First-principles data

Q: What does HSE06 give for CdZnSeS (P3m1, no. 156)?
A: The calculated least direct gap is 2.29 eV.
In experiments on Cd0.5Zn0.5S0.5Se0.5 (wurtzite, P63mc), the band gap is 2.45 eV (film, 300 K, optical transmission).